DFT results

PBEsol gives InBN2 in P-4m2 (remark: doubtful) a mean electronic dielectric constant ε∞ of 8.510, a κl,avg (300 K) of 39.09 W/m-K, a κL (⊥ c, 300 K) of 42.60 W/m-K, a c-axis component of the lattice thermal conductivity tensor at room temperature of 32.06 W/m-K, a Tr(κL)/3 at room temperature with zero isotopic mass variance of 39.45 W/m-K and a polarization-averaged long-wavelength refractive index of 2.917.
WC gives tetragonal barium peroxide (under 10 GPa pressure) an electron band mass of 0.53 m_0.
r2SCAN+rVV10 gives Na5SbS4Cl2 in Amm2 an εs of 6.0.
PET-OMAD-S (machine-learned potential) predicts that strontiofluorite (strontium fluoride) has an atomic volume of 15.9 Å^3/atom. Measurements on it find a volume of 16.26 Å³/atom (diffraction).
GFN1-xTB (tight binding) gives ε-dititanium nitride an atomic volume of 12.3 Å^3/atom. Measurements on Ti2N (P42/mnm) find a volume of 12.37 Å³/atom (diffraction).
r2SCAN+rVV10 gives PtCs2Se4 in No. 12 (remark: the crystal is unstable) an energy liberated on incorporation of O2 of 3.71 eV per molecule.
r2SCAN+U predicts that InF3 in R-3c has a D_calc of 4.82 g/cc. Experiment gives it a density of 4.39 g/cm³ (hexagonal, 298 K).
VASP (PBE, one k-point) gives S impurity in Si (thickness 2 µm, doping 1.2e15 cm⁻³) a first defect level relative to the VBM of 0.350 eV, a trap depth Ec − Et of the last level of 0.451 eV and a log10 of the current density in the dark of -16.8 A/cm².
EAM (force field) predicts that Mo2W in No. 164 ((0001) in-plane biaxial strain of +0.5%) has a wavenumber of the lowest-lying optical phonon at the Brillouin zone centre (negative if imaginary) of 156.8 cm⁻¹.
r2SCAN gives GaZnCsS3 in No. 20 a D_calc of 3.57 g/cc, a ΔE vs. competing phases of 107 meV per atom and a cohesive energy per atom of 3.36 eV/atom.
PBEsol predicts that L12 ScPt3 has a bulk modulus B0 of 228 GPa.
PBEsol gives ordered Ga0.25Al0.75 in No. 221 a PBEsol (∂P/∂T)_V at room temperature of 5.22 MPa/K.
PBEsol predicts that rock-salt calcium oxide in No. 225 ((001) in-plane biaxial strain of +2.4%) has an atomic volume of 14.1 Å^3/atom. When unstrained CaO (Fm-3m) is measured, the volume is 13.92 Å³/atom (300 K, diffraction).
HSE06 predicts that CaGeF6 in Fm-3m has a calculated min. direct gap of 8.82 eV.
r2SCAN gives lithium hexafluoroplatinate(IV) in No. 136 a bulk modulus B0 of 57 GPa.
PBEsol predicts that AlBPSb in P3m1 (remark: doubtful) has a mean electronic dielectric constant ε∞ of 10.75 and a polarization-averaged long-wavelength refractive index of 3.279.